Computed values

(201̄)-oriented InNiBa surface (C2/m), Ba-terminated, with In beneath | DFT-r2SCAN | outward displacement of the outermost Ba atoms relative to the slab centre -0.64 Å
Sr₄NaB₃N₆ (Im3̄m), at T = 300 K | DFT-r2SCAN | median mean free path of heat-carrying phonons 14 nm | κ-weighted median phonon speed 2.9 km s⁻¹ | median relaxation time τ of the heat carriers 5.4 ps
(001)-oriented orthorhombic perovskite ScNdO₃ surface | DFT-r2SCAN | surface energy γ 1.48 J/m^2
C₁₂H₁₅ClFN (P2₁) | r2SCAN+rVV10 shifted to the HSE06 gap | index of refraction for b-polarized light (589 nm) 1.58 | refractive index at 589 nm for light polarized at 46° to a 1.68 | n at 589 nm along the indicatrix axis 30° from the crystallographic c axis 1.83
Zr₃BaN₄ (P6₃/mmc) | DFT-r2SCAN | imaginary dielectric function ε_2 (interband only) at 3 eV 2.4 | imaginary dielectric function ε_2 (interband only) at 5 eV 6.7
BaZnSe2 (Pmc21) | r2SCAN+rVV10 shifted to the HSE06 gap | a-axis refractive index at 589 nm 2.77 | index of refraction for b-polarized light (589 nm) 2.80 | index of refraction for c-polarized light (589 nm) 2.72
AlNaI₄ (I4̄) | r2SCAN+D3(BJ) (remark: doubtful: it relaxed to a cell whose proportions differ from the given one's by over 8%) | mean atomic volume 44.2 Å3/atom; vs lab value: AlNaI4 (Pnma): volume = 41.29 Å³/atom (diffraction)
SrP2 (P21/c), (010) surface | DFT-r2SCAN | surface ionization potential 2.94 eV
titanium nitride bromide/In2Se3-tet vdW heterojunction | r2SCAN+rVV10 with HSE06 band edges (remark: unreliable, as it has next to no gap) | E_c(top layer) - E_c(bottom layer) -1.057 eV
C3H9ClN2O2 (P21) | r2SCAN + spin-orbit coupling | r2SCAN-calculated gap including spin-orbit effects 5.50 eV
Au₈FeMnSc₂ (I4/mmm) | DFT (LDA) | density of states within about 0.4 eV of the Fermi energy 0.571 states/eV per atom | spin polarisation near the Fermi level -32.33 % | highest spin magnetic moment among all atomic sites 3.872 μB
Er3Fe2Si3 (Cmcm), (010) surface, no spin | DFT-PBEsol | surface energy γ 1.24 J/m^2
Mg6MnN5 (P63/mcm) | DFT-r2SCAN | maximum spin moment within an atomic sphere 1.52 μB
SiTe₂ (I4̄2d) | r2SCAN+rVV10 | calculated min. direct gap 1.72 eV | calculated SOC-corrected band gap 1.00 eV
Al₃Pd₂FeTi₃ (P6̄2m) | DFT-r2SCAN | mean imaginary part of the interband dielectric function from 800 to 2500 nm 33
BiInPd₂Zr₂ (I4̄2d), at T = 600 K | DFT-r2SCAN | frequency ω at which the normalized cumulative κ_L of 100 nm grains reaches 50% 54 cm⁻¹ | frequency ω at which the normalized cumulative κ_L of 100 nm grains reaches 90% 136 cm⁻¹
MoTlF₄ (P2₁/c), temperature: 300 | DFT-r2SCAN (remark: without scattering by spins) | r2SCAN-BTE phonon thermal conductivity at 300 K, maximised over all directions 0.52 W m⁻¹ K⁻¹ | direction-averaged phonon thermal conductivity of the isotopically pure crystal at 300 K from the Boltzmann transport equation with r2SCAN 0.46 W m⁻¹ K⁻¹ | lattice contribution to the thermal conductivity along a at 300 K (Boltzmann transport, r2SCAN functional) 0.35 W m⁻¹ K⁻¹ | b-axis lattice thermal conductivity at 300 K from the Boltzmann transport equation with r2SCAN 0.51 W m⁻¹ K⁻¹ | lattice thermal conductivity along [001] at 300 K obtained by solving the BTE with r2SCAN force constants 0.52 W m⁻¹ K⁻¹
Ru₂Sc₂La₂BaAs₂O₅ (I4/mmm) | r2SCAN with the coupling to phonons | r2SCAN Sommerfeld coefficient 17.17 mJ/(mol K²)
RbKS (Pnma) | r2SCAN + spin-orbit coupling | r2SCAN-calculated gap including spin-orbit effects 2.97 eV
wurtsalt ZrZnN₂ (P3m1), substitutional lithium impurity at the zinc site, in equilibrium with the competing phases the host would decompose into | r2SCAN with HSE06 band edges | charge-state 0 formation energy (E_F at the VB maximum) 2.29 eV | charge-state -1 formation energy (E_F at the VB maximum) 2.30 eV
iridium monosilicide/SiGe(001) interface | DFT-r2SCAN | specific interface energy γ_i 1.16 J/m^2
RhRu₂LaB₂ (Cmmm) | DFT-r2SCAN | calculated band-gap energy 0.00 eV
Ag4(SO4)Te (P213) | at 0 K, r2SCAN | largest component of the clamped Pockels tensor 2.58 pm/V | clamped n³r/ε in the optimal direction (ε parallel to the applied field) 3.59 pm/V | max. n³r^S 41.3 pm/V
AlIr₂Sc (Fm3̄m), lattice fixed to that of ScIr₂Cd | optB86b-vdW | incompressibility 125 GPa